Simulation summary

DFT (PBEsol) run on Mg3ZnO4 in C2/m, monoclinic, ε_biax = -1.5% in the (100) plane finished: calculated E_gap = 3.3 eV
vdW-DF3-opt2 run on Zr8CuRuRh2 in I4/mmm, tetragonal finished: calculated E_gap = 0.0 eV
TM run on CaZnCu in P4/nmm, tetragonal finished: calculated E_gap = 0.0 eV
GW (G0W0@HSE06) run on Hg3TeS2 in Cc finished: calculated E_gap = 0.2 eV
vdW-DF-cx run on ZrSeHI, sheet, two layers, parallel, Se over H finished: calculated E_gap = 0.2 eV
HSE06 hybrid DFT run on bcc Sb finished: calculated E_gap = 0.0 eV [experimental value: Sb (amorphous): band gap = 0.1 eV]
HSE06 hybrid DFT run on C20H14O10Zn in P-1, triclinic finished: calculated E_gap = 3.5 eV
HSE06 hybrid DFT run on KNaPaTe3 in P21/m finished: calculated E_gap = 1.9 eV
r2SCAN+U+rVV10 run on LiTl2MnBr6 in P21/c, monoclinic finished: calculated E_gap = 0.2 eV
HSE06 hybrid DFT run on Ba4Mn2As2Te3 in I4/mmm, tetragonal finished: calculated E_gap = 1.3 eV
HSE06 hybrid DFT run on AgSb2S4 in C2/c, monoclinic finished: calculated E_gap = 0.0 eV
r2SCAN+U run on LaCu3Ti4O12 in Im-3 finished: calculated E_gap = 0.0 eV
HSE06 hybrid DFT run on Ba8P5Br in I-4, tetragonal finished: calculated E_gap = 1.8 eV
HSE06 hybrid DFT run on Pr4N2Se3 in C2/c, monoclinic (remark: 4f levels left out) finished: calculated E_gap = 2.1 eV
HSE06 hybrid DFT run on orthorhombic PrScO3 (remark: 4f levels left out) finished: calculated E_gap = 6.1 eV [experimental value: band gap = 4.74 eV]
HSE06 hybrid DFT run on Tl2Sr(SeO3)2 in C2/m finished: calculated E_gap = 3.3 eV
r2SCAN meta-GGA run on Li2H4O2BrI in Pmm2, orthorhombic, [001] axis strained uniaxially by -1% finished: calculated E_gap = 4.5 eV
PBEsol+DMFT run on Ti3Co2Ga3 in P-62m, hexagonal, (10-10) face, film thickness 11.4 Å finished: calculated E_gap = 0.0 eV
HSE06 hybrid DFT run on YAgSi in P-62m finished: calculated E_gap = 0.0 eV
r2SCAN+rVV10 run on C12H12BN8Tl in P-1 finished: calculated E_gap = 4.4 eV
r2SCAN+rVV10 run on Pb2CdO2Cl2 in C2/m finished: calculated E_gap = 2.7 eV
rev-vdW-DF2 run on MoSSe in P3m1, trigonal finished: calculated E_gap = 0.6 eV [experimental value: MoSSe (Janus 1H monolayer, P3m1): optical gap = 1.75 eV (monolayer, 77 K, photoluminescence)]
HSE06+D3 run on γ-In2Se3 in P61 finished: calculated E_gap = 2.0 eV [experimental value: band gap = 1.81 eV (γ)]
HSE06 hybrid DFT run on GaCrRhO6 in P42nm, tetragonal finished: calculated E_gap = 0.4 eV